compound  symmetry  case  theory  remark  result  measured
Au4AgZr  F-43m, #216  in the ZrAgCu4 lattice  PBEsol  without LO-TO splitting  top zone-centre optical mode 448 1/cm  -
Zr3Pd5AuAl3  Imm2  -  r2SCAN  -  volume per atom 16.8 Å³/atom  -
MgNb2Ni3  P4/mmm  -  PET-OMat-S (machine-learned potential)  -  volume per atom 14.2 Å³/atom  -
Cr2MgSe4  Fd-3m, #227  -  r2SCAN  -  magnetization 0.45 T  -
ordered Cs0.5Li0.5Br  P4/nmm, #129  -  HSE06  -  calculated min. direct gap 5.84 eV; calculated E_gap with SO coupling 5.51 eV  -
I-42m V3S(100) on P3121 Te(10-10)  -  -  r²SCAN+rVV10 with HSE06 band edges  this method failed a lab check: a barrier's change between two metals on one substrate  electron injection barrier 0.42 eV; hole injection barrier -0.01 eV  -
TiMoSe4  P2/m  -  r²SCAN+rVV10  -  volume per atom 21.1 Å³/atom  -
HgHf5  P4/mmm, #123  -  HSE06  -  lowest q = 0 optical phonon frequency ν_opt (minus sign if imaginary) 62.12 1/cm  -
SrCu2F8  I422  -  r2SCAN  -  formation energy relative to the convex hull 61 meV/atom; atomization energy per atom 3.81 eV per atom; ρ_calc 3.80 g cm⁻³  -
ScHf2Ti3  P-62m  -  r2SCAN  -  lightness in the CIE L*a*b* color space 82; CIE a* 0.00; CIE 1976 b* coordinate 1; colour coordinate C* (CIELAB) 1  -
NiAgS2  R-3m, #166  -  r2SCAN  -  fractional change in magnetic moment per fractional change in volume 0.88; K 78.4 GPa  -
Ir2MnHf3  P4/mmm, #123  neutral interstitial boron atom, simulation box of 24 atoms  TM  -  density of states within about 0.4 eV of the Fermi energy 0.506 states/eV per atom  -
SnIn3Na3O8  R-3m, #166  -  r2SCAN  -  magnitude of C_Q(In) 133 MHz; In NQR frequency ν_NQR (highest line) 22.2 MHz; zz component of the Sn electric-field-gradient tensor in its principal axis system 5.45 ×10²¹ V/m²; asymmetry parameter η of the Sn EFG tensor 0.00  -
SiC  Cmmm  -  rev-vdW-DF2  -  volume per atom 14.6 Å³/atom  SiC (R3m): volume = 10.33 Å³/atom (diffraction)
Sc4CoAl3  P4/mmm  -  r2SCAN  -  magnetization M 0.09 Bohr magnetons per atom  -
Pd9Fe2Mg  I4/mmm, #139  -  r2SCAN  -  formation energy per atom -0.26 eV per atom  -
Pb2SrAs2  R-3m, #166  -  r²SCAN+rVV10  -  first-neighbor distance r(Pb–As) 2.86 angstrom; first-neighbor distance r(Sr–As) 3.14 angstrom  -
MgCaCs2P2  P-4m2, #115  -  r²SCAN+rVV10  -  density-of-states mass of conduction electrons 0.45 m0; effective density of states in the conduction band at 300 K 7.6e+18 cm^-3; energy offset of the second conduction band from the first 0.63 eV; valence-band hole effective mass 2.9 m0; hole density-of-states effective mass 6.9 m0; effective density of states for holes at T = 300 K 4.6e+20 cm^-3  -
CuBaLiAs2  I-4m2, #119  -  r2SCAN  -  interband part of Im ε(ω) at a photon energy of 3 eV 9.6; interband part of Im ε(ω) at a photon energy of 5 eV 8.7  -
PtNbZr2S8  Imm2, #44  -  HSE06+D3(BJ)  -  density of states within about 0.4 eV of the Fermi energy 0.310 states/eV per atom  -
KNi5InN2  P4/mmm  -  r2SCAN  -  ρ_calc 6.19 g cm⁻³; energy above the lowest-energy combination of other phases 62 meV/atom; atomization energy per atom 4.07 eV per atom; N(E_F) 0.54 per eV per atom  -
Yb3Rh4Ge13  Pm-3n  -  r2SCAN  -  average net Bader charge per Yb atom 1.45 e; average net Bader charge per Rh atom -0.85 e; average net Bader charge per Ge atom -0.07 e  -
Mg8CuAs6  P31m  -  r2SCAN  -  incompressibility 59 GPa  -
Sr3Cr2MoO9  P-3m1  -  r²SCAN+U shifted to the HSE06 gap  -  calculated blueshift of the absorption onset from the bandgap 0.33 eV; direct absorption onset at α = 10 μm⁻¹ 2.89 eV; 589 nm absorption coefficient due to k-conserving transitions 0.00 per μm; η_max of an ideal 0.5 μm thick solar cell (direct transitions only) 8.8 %  -
IrSbTe  P2_13, #198  -  r²SCAN+D4  -  modulus of rigidity 91 GPa; Young's modulus 223 GPa  -
WMo3Te6Se2  P-6m2  -  r²SCAN+rVV10  -  calculated slope of the minimum direct gap vs. ln(V/V_0) -0.88 eV; K 35.0 GPa  -
HgAuS  C2/m, #12  -  PET-OMAD-S+D3(BJ) (machine-learned potential)  doubtful: it relaxed to a cell whose proportions differ from the given one's by over 8%  formation energy per atom -0.09 eV per atom  -
Ni2UP2  I4/mmm, #139  uniaxial [110] strain of +0.75%  PBEsol  -  volume per atom 13.6 Å³/atom  -
GaAl3P4S12Se4  P1, #1  (001) biaxial strain, ε = +0.5%  r2SCAN  -  lattice parameter a 8.067 angstrom; b 8.892 angstrom; unit-cell parameter c 9.912 angstrom; ρ_calc 2.825 g cm⁻³; mean distance to the closest neighbouring atom 2.116 angstrom; smallest first-neighbour distance of aluminum 2.273 angstrom  -
HfO2(210) (polar orthorhombic hafnia type) covered by AgMg(110)  -  -  r²SCAN+rVV10 with HSE06 band edges  -  electron injection barrier 1.77 eV  -
K4Y3UTe8  R-3m  -  r²SCAN+rVV10  -  magnetization M 0.19 Bohr magnetons per atom  -
Hg5O4Br2  Ibam, #72  -  HSE06  -  calculated min. direct gap 1.16 eV; calculated E_gap with SO coupling 1.08 eV; calculated minimum direct band gap with spin-orbit coupling 1.13 eV  -